Calculated properties

Formula	Space group	System	Theory	Remark	Result	experiment
trirutile-type MnSb2O6	-	-	DFT-HSE06	-	sizes of the largest moments within atomic spheres (Mn) 4.20 μB	MnSb2O6 (P321): ordered moment 4.12 μB (for Mn, 6 K, neutron powder diffraction)
US2O9	P-1	-	r2SCAN+SOC	-	r2SCAN gap with the coupling 2.31 eV	-
Tm2(C2O4)3·6H2O	P-1	(-1 2 1) slab, terminated by TmC2O6H5 over CO3H, from the bulk band edges	r2SCAN+rVV10	4f levels left out	surface ionization energy 7.45 eV	-
Ba3Nb4O12	Im-3m	neutral barium vacancy (V_Ba), 38-atom supercell	DFT-HSE06	doubtful: the k-mesh, or the interpolation on it, may be too coarse	density of states within about 0.4 eV of the Fermi level 0.141 states/eV per atom	-
Rb2VS3	Cmcm	-	r2SCAN+rVV10 shifted to the HSE06 gap	-	refractive index at long wavelengths 2.26; electronic permittivity 5.12; refractive index at 589 nm 2.90; birefringence at long wavelengths 0.333; birefringence at 589 nm 1.250; onset of direct absorption at 1 per μm 2.04 eV	-
CsGaCl4	Pnma	-	r2SCAN+rVV10	-	gap slope with pressure 13.3 meV/GPa; calculated gap slope with log volume -0.18 eV; calculated least direct gap slope with log volume -0.27 eV; hydrostatic bulk modulus 13.3 GPa	-
Sc3Mg3Pt2Au	P-62m	-	DFT-r2SCAN	-	plasma frequency 3.48 eV; rms Fermi velocity 3.17 ×10⁵ m/s; resistivity times mean free path 15.5 ×10⁻¹⁶ Ω m²; lowest plasma frequency 2.63 eV; highest plasma frequency 4.74 eV; resistivity times mean free path along best axis 8.32 ×10⁻¹⁶ Ω m²	-
WPt4Cu3	I4/mmm	-	DFT-r2SCAN	metallic, and in good metals electrons carry most of the heat	bulk over shear modulus 2.62; longitudinal sound speed 4.49 km/s; transverse sound speed 2.26 km/s; mean sound speed 2.53 km/s; Debye temperature 313 K; minimum lattice thermal conductivity 0.86 W/(m K)	-
LaMg2Ga	Cmcm	-	DFT-r2SCAN	-	electrons per atom (filled shells, La 5d) 2.6; band centre from the Fermi level (filled shells, La 5d) -1.74 eV; electrons per atom (filled shells, La 4f) 0.1; band centre from the Fermi level (filled shells, La 4f) -1.18 eV; electrons per atom (filled shells, Ga 4s) 1.4; band centre from the Fermi level (filled shells, Ga 4s) -6.40 eV	-
Mn3CrSe6	R-3	-	DFT-r2SCAN	-	log moment slope with log volume 0.38; hydrostatic bulk modulus 49.8 GPa	-
tetragonal CuInSe2(110)/tetragonal CuInS2(110)	-	-	DFT-HSE06	this method missed its lab check	conduction offset (film less substrate) -0.17 eV	-
Hf3Si2 in contact with Si(100), with Se segregated at the interface	-	-	DFT-r2SCAN	-	interface energy 0.99 J/m²	-
BaSrS2	P4/nmm	calculated at 600 K	r2SCAN+rVV10	-	lattice thermal conductivity 2.5 W/(m K); isotopically pure lattice thermal conductivity 2.6 W/(m K); lattice thermal conductivity in 100 nm grains 1.7 W/(m K); lattice thermal diffusivity 1.9 mm²/s; isochoric heat capacity 1.36 MJ/(m³ K); heat capacity weighted anharmonic linewidth percent of frequency 4.7	-
AgIrF5	C2/c	-	DFT-HSE06	-	sizes of the largest moments within atomic spheres (Ir) 0.52 μB	-
CaIn2P2	R-3m	-	PET-OMat-S (machine-learned potential)	-	lowest optical phonon at the zone centre (negative if imaginary) 60.77 cm⁻¹	-
InAlN2	Pna2_1	magnesium substitutional on indium (Mg_In)	r2SCAN with HSE06 band edges	further charges may be stable	transition level above valence band (0/-1) 0.64 eV; transition level below conduction band (0/-1) 2.14 eV	-